{"formula": "BaS (NaCl (B1) type, Fm-3m, Z = 4)", "source": "experimental", "conventional cell volume [Å³]": 259.8}
{"formula": "AlMn3C (cubic antiperovskite, Pm-3m, 5 atoms per cell)", "source": "experimental", "conventional cell volume [Å³]": 57.33}
{"formula": "Ga3Y5 (Si3Mn5 type, P63/mcm, Z = 2)", "source": "experimental", "conventional cell volume [Å³]": 411.1}
{"formula": "DyFe2B2 (ThCr2Si2 type, I4/mmm, Z = 2, 298 K)", "source": "experimental", "conventional cell volume [Å³]": 118.1}
{"formula": "FeTe (P4/nmm, 4 atoms per cell, powder X-ray diffraction)", "source": "experimental", "conventional cell volume [Å³]": 91.08}
{"formula": "ErBPd3 (Pm-3m, Z = 1, diffraction)", "source": "experimental", "conventional cell volume [Å³]": 69.99}
{"formula": "ZnP2 (P43212, Z = 8)", "source": "experimental", "conventional cell volume [Å³]": 473.6}
{"formula": "Sm (R-3m, 9 atoms per cell, hexagonal axes, X-ray diffraction)", "source": "experimental", "conventional cell volume [Å³]": 298.8}
{"formula": "Al(VS2)4 (F-43m, 52 atoms per cell, X-ray powder diffraction)", "source": "experimental", "conventional cell volume [Å³]": 900.4}
{"formula": "Li2Se (anti-fluorite, Fm-3m, Z = 4, 298 K)", "source": "experimental", "conventional cell volume [Å³]": 216.2}
{"formula": "Tm3Fe5O12 (garnet, Ia-3d, Z = 8, 298 K)", "source": "experimental", "conventional cell volume [Å³]": 1871}
{"formula": "ScAlZn2O5 ((1,2)-type, P63/mmc, 18 atoms per cell)", "source": "experimental", "conventional cell volume [Å³]": 202.8}
{"formula": "NaSbO3 (Fd-3m, 80 atoms per cell, diffraction)", "source": "experimental", "conventional cell volume [Å³]": 1061}
{"formula": "Cs4Zn3F10 (Cmce, 68 atoms per cell, 293 K, diffraction)", "source": "experimental", "conventional cell volume [Å³]": 1248}
{"formula": "LaNi2Ge2 (CeAl2Ga2 type, I4/mmm, Z = 2)", "source": "experimental", "conventional cell volume [Å³]": 173.9}
{"formula": "NaErO2 (α-NaFeO2 type, R-3m, hexagonal axes, 12 atoms per cell)", "source": "experimental", "conventional cell volume [Å³]": 163.7}
{"formula": "CsBa2Ta3O10 (P4/mmm, 16 atoms per cell)", "source": "experimental", "conventional cell volume [Å³]": 247.4}
{"formula": "Au (Fm-3m, 4 atoms per cell, diffraction)", "source": "experimental", "conventional cell volume [Å³]": 67.17}
{"formula": "Er2Si3Rh (P-62c, Z = 4, diffraction)", "source": "experimental", "conventional cell volume [Å³]": 437.9}
{"formula": "Nb3B3C (Cmcm, 28 atoms per cell, diffraction)", "source": "experimental", "conventional cell volume [Å³]": 293.2}
{"formula": "BeCo (CsCl type, Pm-3m, 2 atoms per cell)", "source": "experimental", "conventional cell volume [Å³]": 17.7}
{"formula": "LiPt (P-6m2, Z = 1, diffraction)", "source": "experimental", "conventional cell volume [Å³]": 27.24}
{"formula": "CoC6O2N4H4 (P212121, 68 atoms per cell, 293 K, diffraction)", "source": "experimental", "conventional cell volume [Å³]": 776.2}
{"formula": "YCoC2 (Amm2, Z = 2)", "source": "experimental", "conventional cell volume [Å³]": 96.48}